At the HSE level, In3Ir4Fe (space group P4/mmm, No. 123) (under biaxial strain of +1.2% in the (001) plane) shows a calculated band gap of 0.00 eV. According to r²SCAN, Cr migration by the interstitial mechanism in CaF2 (space group Fm-3m) (fluorite-type, charge +3, unpaired electrons: 3) has a migration barrier (in all three dimensions) of 2.05 eV. At the r2SCAN+rVV10 level, Bi6La5Sr (space group C2/m, No. 12) shows a states at the Fermi level per eV per atom of its element (Sr 4d) of 0.18, a states at the Fermi level per eV per atom of its element (La 5d) of 0.16, a states at the Fermi level per eV per atom of its element (La 4f) of 0.086, a states at the Fermi level per eV per atom of its element (Bi 6s) of 0.002 and a states at the Fermi level per eV per atom of its element (Bi 6p) of 0.53. According to HSE, pyrochlore Mn2Tl2O7 has a largest atomic moment of 2.68 μB, a magnetisation of 0.58 T and a lead of parallel spins over the best other order of 18 meV per magnetic atom. In experiments on it, the ordered moment is 2.91 μB (for Mn, neutron diffraction) and the saturation magnetisation is 0.4 T.